{"formula": "rhombohedral Rb₅InPb₈", "sg": "R3̄m", "case": "electron transport", "xc": "HSE06 + SOC", "(PF/τ)_max (300 K) [×10¹⁰ W/(m K² s)]": 22, "(PF/τ)_max (600 K) [×10¹⁰ W/(m K² s)]": 38, "(PF/τ)_max (900 K) [×10¹⁰ W/(m K² s)]": 44}
{"formula": "Ba6Al4(B6O13)(B6O14)(BO3)2", "sg": "P-1", "xc": "DFT (LDA)", "formation enthalpy [eV/atom]": -3.06}
{"formula": "rhombohedral BaAg₆In₁₂", "sg": "R3̄m", "xc": "DFT-r2SCAN", "absorption cross section per unit volume of a small sphere in water from 400 to 700 nm [μm²/μm³]": 9.4, "absorption cross section per unit volume of a small sphere in water from 700 to 1350 nm [μm²/μm³]": 1.8}
{"formula": "CaFe2O4-type BaLa₂O₄", "xc": "DFT-r2SCAN", "energy separation between the two highest valence bands [eV]": 0.00}
{"formula": "trigonal Zr₈O₂N", "sg": "P3̄m1", "xc": "DFT-r2SCAN", "bulk modulus [GPa]": 128}
{"formula": "trigonal ordered Ge₀.₅Si₀.₅O₂", "sg": "P3₁21", "case": "N dopant on an O site (N_O), 6c position, (x, y, z) = (0.13, 0.72, 0.79)", "xc": "r2SCAN with HSE06 band edges", "(+1/0) donor level above the valence band [eV]": 1.40, "(+1/0) donor level below the conduction band [eV]": 5.11, "(0/-1) acceptor level above the valence band [eV]": 3.57, "(0/-1) acceptor level below the conduction band [eV]": 2.94}
{"formula": "tetragonal Mg₂Co₅AlB₂", "sg": "P4/mbm", "xc": "DFT-r2SCAN", "imaginary part of the interband dielectric function at 0.5 eV": 61, "imaginary part of the interband dielectric function at 0.75 eV": 24, "imaginary part of the interband dielectric function at 1 eV": 23, "imaginary part of the interband dielectric function at 1.25 eV": 20, "imaginary part of the interband dielectric function at 1.5 eV": 20, "imaginary part of the interband dielectric function at 2 eV": 15}
{"formula": "Ba2InGeSe5", "sg": "Cmc21", "xc": "r2SCAN+rVV10", "Ba 5d partial density of states at the Fermi level per eV per Ba atom": 0.078, "In 5s partial density of states at the Fermi level per eV per In atom": 0.007, "In 5p partial density of states at the Fermi level per eV per In atom": 0.012, "Ge 4s partial density of states at the Fermi level per eV per Ge atom": 0.48, "Ge 4p partial density of states at the Fermi level per eV per Ge atom": 0.14, "Se 4p partial density of states at the Fermi level per eV per Se atom": 0.26}
{"formula": "B2 rhodium aluminide", "case": "+1.5% (001) biaxial strain, out-of-plane dimension fixed", "xc": "DFT-r2SCAN", "average nearest-neighbor distance ⟨dNN⟩ [Å]": 2.605, "shortest center-to-vertex distance in the Rh coordination polyhedron [Å]": 2.605, "longest Rh bond length in the first coordination shell [Å]": 2.605}
{"formula": "SrCuAs2", "sg": "I4/mmm", "xc": "DFT-r2SCAN", "absorption cross section per unit volume of a small sphere in water from 400 to 700 nm [μm²/μm³]": 30, "absorption cross section per unit volume of a small sphere in water from 700 to 1350 nm [μm²/μm³]": 2.3}
{"formula": "orthorhombic AlNbRu₂Co₂", "sg": "Imm2", "xc": "PET-OMat-S (machine-learned potential)", "formation enthalpy [eV/atom]": -0.12}
{"formula": "Si0.0625Ge0.875Sn0.0625/Si0.25Ge0.75 on Si0.25Ge0.75(001)", "xc": "HSE06 + SOC", "Ec(Si₀.₂₅Ge₀.₇₅) - Ec(Si₀.₀₆₂₅Ge₀.₈₇₅Sn₀.₀₆₂₅) [eV]": -0.011, "Ev(Si₀.₀₆₂₅Ge₀.₈₇₅Sn₀.₀₆₂₅) - Ev(Si₀.₂₅Ge₀.₇₅) [eV]": 0.320, "calculated Eg(Si₀.₀₆₂₅Ge₀.₈₇₅Sn₀.₀₆₂₅) [eV]": 0.615, "calculated Eg(Si₀.₂₅Ge₀.₇₅) [eV]": 0.925}
{"formula": "Y3BiN2", "sg": "P63/mmc", "xc": "DFT-r2SCAN", "bulk modulus [GPa]": 113}
{"formula": "orthorhombic Sr₅In₂P₆", "sg": "Pbam", "xc": "r2SCAN+rVV10 shifted to the HSE06 gap", "calculated absorption onset relative to the band gap [eV]": 0.69, "photon energy hν at the 10 per micron onset of direct absorption [eV]": 2.30, "direct absorption coefficient at 589 nm [per μm]": 8.4, "limiting efficiency of a 0.5-micrometre-thick solar cell based on the direct absorption spectrum [%]": 17.3}
{"formula": "Ca2FeSbO6", "sg": "P21/c", "case": "(001) surface, ending in Ca2O2 over 2 O and, on the other side, ending in 2 O over FeSb", "xc": "r2SCAN+U", "mean E_surf [J/m²]": 1.38, "energy of occupied surface states above the valence band maximum [eV]": 0.25, "surface LUMO depth below the bulk conduction band minimum [eV]": 0.44, "isotropic part of the mean tensile surface stress [N/m]": 1.4}
{"formula": "YInS3", "sg": "Cmc21", "xc": "optB88-vdW", "remark": "doubtful: it includes the strain energy of another functional's geometry", "formation enthalpy [eV/atom]": -1.56}
{"formula": "MnSeF", "sg": "P3m1", "xc": "r2SCAN+SOC", "density of states within about 0.2 eV of the Fermi energy [states/eV per atom]": 0.325, "maximum site-projected spin moment [μB]": 4.132, "largest absolute orbital contribution to an atom's magnetic moment [μB]": 0.012}
{"formula": "monoclinic Sr₂Zn₄Ga", "sg": "P2₁/m", "xc": "DFT-r2SCAN", "reflectance at 450 nm [%]": 58, "reflectance at 550 nm [%]": 60, "reflectance at 633 nm [%]": 60, "reflectance at 650 nm [%]": 60}
{"formula": "hexagonal ZnWN₂", "sg": "P6₃mc", "xc": "DFT-r2SCAN", "Zn–N nearest-neighbor distance [Å]": 1.88, "W–N nearest-neighbor distance [Å]": 2.08}
{"formula": "triclinic RbCuInBr₆", "sg": "P1", "xc": "r2SCAN+rVV10", "ΔE_hull [meV per atom]": 49, "energy of cohesion [eV/atom]": 2.84, "ρ [g/cc]": 4.24}
{"formula": "Mg2Tl", "sg": "P-62m", "xc": "DFT-r2SCAN", "bulk modulus [GPa]": 44}
{"formula": "CaO (quicklime)", "xc": "HSE06+D3", "V/N [Å³ per atom]": 13.3, "expt.": "volume 13.91 Å³/atom (diffraction)"}
{"formula": "orthorhombic Br (bromine)", "sg": "Cmce", "xc": "DFT (LDA)", "average electron effective mass [mₑ]": 1.19}
{"formula": "hcp Ba", "sg": "P63/mmc", "case": "(0001) surface, 3.6 Å film", "xc": "DFT-HSE06", "calculated energy band gap [eV]": 0.00, "expt.": "bulk Ba (Im-3m): band gap 0 eV (a metal, no gap)"}
{"formula": "triclinic C₁₂H₁₂Cu₃N₈", "sg": "P1̄", "xc": "r2SCAN+rVV10", "depth of the other spin channel's band edge below the valence band maximum [eV]": 0.07, "conduction band edge splitting ΔEc between spin channels [eV]": 2.02}
{"formula": "hexagonal PtNi₂Cu₃", "sg": "P6̄m2", "xc": "DFT-r2SCAN", "lowest zone-centre optic mode frequency (negative when imaginary) [1/cm]": 45.13}
{"formula": "monoclinic GaAlO₃", "sg": "C2/m", "case": "O interstitial (Oᵢ), growth conditions most conducive to defect formation", "xc": "r2SCAN with HSE06 band edges", "formation energy (charge +2, Fermi level at VBM) [eV]": 2.44, "formation energy (charge +1, Fermi level at VBM) [eV]": 2.19, "formation energy (charge 0, Fermi level at VBM) [eV]": 3.45, "formation energy (charge -1, Fermi level at VBM) [eV]": 6.99, "formation energy (charge -2, Fermi level at VBM) [eV]": 10.06}
{"formula": "orthorhombic CdC₁₀N₂H₈I₂", "sg": "Cmmm", "case": "free holes", "xc": "HSE06 + SOC", "(PF/τ)_max (300 K) [×10¹⁰ W/(m K² s)]": 14, "(PF/τ)_max (600 K) [×10¹⁰ W/(m K² s)]": 20, "(PF/τ)_max (900 K) [×10¹⁰ W/(m K² s)]": 23}
{"formula": "orthorhombic Li₃RhO₄", "sg": "Cmmm", "case": "(010) in-plane biaxial strain of -1%", "xc": "revPBE0", "net magnetic moment μ [Bohr magnetons per atom]": 0.00}
{"formula": "orthorhombic LiCuUS₄", "sg": "Imm2", "xc": "DFT-r2SCAN", "calculated energy band gap [eV]": 0.31}
{"formula": "I-42m Zr3GeO8(001) on Fd-3m C(100)", "xc": "r2SCAN+rVV10 with HSE06 band edges", "Ev(Zr₃GeO₈) - Ev(C) [eV]": -2.88, "Ec(Zr₃GeO₈) - Ec(C) [eV]": -2.47}
{"formula": "tetragonal La₃Ga₂", "sg": "I4/mmm", "case": "(001) in-plane biaxial strain of -3%", "xc": "r2SCAN+SOC", "V/N [Å³ per atom]": 28.3}